Within GW (G0W0@r²SCAN), zirconium titanate (ZrTiO4) in P-42_1m, no. 113 (+2% uniaxial strain along [001], other dimensions held) is found to have a calculated direct band gap of 3.903 eV. As measured, unstrained ZrTiO4 (alloy, Pbcn) has a band gap of 3.65 eV (diffuse reflectance at room temperature). C8H8N4O2 in P21/c (at 2 GPa) was studied in DD-RSH-CAM, where its calculated direct band gap equals 7.313 eV. Within HISS, C4H8N2O2Se in P-1, no. 2 is found to have a calculated direct band gap of 3.862 eV and a directionally averaged hole effective mass (harmonic mean) of 3.890 m_0. zinc telluride (ZnTe) in P-3m1, no. 164 was studied in GW (G0W0@PBE), where its calculated direct band gap equals 1.718 eV. In experiments on ZnTe (F-43m), the band gap is 2.26 eV. BaZn2P2 in P-3m1 was studied in PBEsol, where its calculated direct band gap equals 0.797 eV. In6P2AsSb3 in P3m1, no. 156 was studied in r²SCAN0, where its calculated direct band gap equals 0.564 eV. Within HSE06+D3(BJ), C14H12O8S4 in P-1, no. 2 (-1% uniaxial strain along [001]) is found to have a calculated direct band gap of 1.627 eV and a directionally averaged hole effective mass (harmonic mean) of 2.142 m_0. Within HSE06, Cd3In2GaAs3S3 in Cm is found to have a calculated direct band gap of 1.035 eV and a directionally averaged hole effective mass (harmonic mean) of 0.153 m_0. Within r²SCAN0+SOC, lithium gallium sulfide (LiGaS2) in I-42d, no. 122 is found to have a calculated direct band gap of 5.224 eV. Measurements on LiGaS2 (Pna21) find an optical gap of 4.02 eV (at 80 K, from a Tauc plot of absorption, on a single crystal). Within HSE06, Mg3Nb2O8 in C2/m, no. 12 is found to have a calculated direct band gap of 6.084 eV. CaSnC2O6 in R-3, no. 148 was studied in Hartree-Fock, where its calculated direct band gap equals 11.58 eV. ScGa2AlN4 in P-4m2, no. 115 was studied in HSE06, where its calculated direct band gap equals 3.798 eV. LaYO2H2 in P-4m2, no. 115 was studied in HSE06, where its calculated direct band gap equals 4.786 eV. Within GW (G0W0@HSE06), Li3AgCl4 in R3m, no. 160 (+2% biaxial strain in the (0001) plane) is found to have a calculated direct band gap of 5.537 eV. Cs3K2AgSb2 in R-3m, no. 166 was studied in LDA, where its calculated direct band gap equals 1.175 eV. Within DD-RSH-CAM, Ca3ZnO4 in Cmmm is found to have a calculated direct band gap of 6.125 eV. Within HSE06, chalcopyrite-type CuPN2 is found to have a calculated direct band gap of 3.756 eV and a directionally averaged hole effective mass (harmonic mean) of 1.613 m_0. Within evGW0@r²SCAN, Ga2BPAs2 in Imm2, no. 44 (+3% biaxial strain in the (001) plane) is found to have a calculated direct band gap of 1.365 eV. AuSnAs in C2, no. 5 was studied in r2SCAN (remark: doubtful: the gap is so narrow that the bands may be crossed or inverted), where its calculated direct band gap equals 0.642 eV. Cd2HgZnS4 in R3m, no. 160 (+3% uniaxial strain along [1-100], other dimensions held) was studied in r2SCAN, where its calculated direct band gap equals 0.893 eV. C10H12O8 in P-1, no. 2 (at 4 GPa) was studied in PBEsol+D3(BJ), where its calculated direct band gap equals 2.862 eV. AgCuAlInS4 in I-4, no. 82 was studied in HSE06, where its calculated direct band gap equals 1.739 eV. triclinic rubrene (C42H28) in P-1, no. 2 was studied in r²SCANh, where its calculated direct band gap equals 1.923 eV. When it is measured, the optical gap is 2.4 eV (lowest singlet exciton). Within r2SCAN, Cu2CdTiS2Se2 in C2, no. 5 is found to have a calculated direct band gap of 0.902 eV.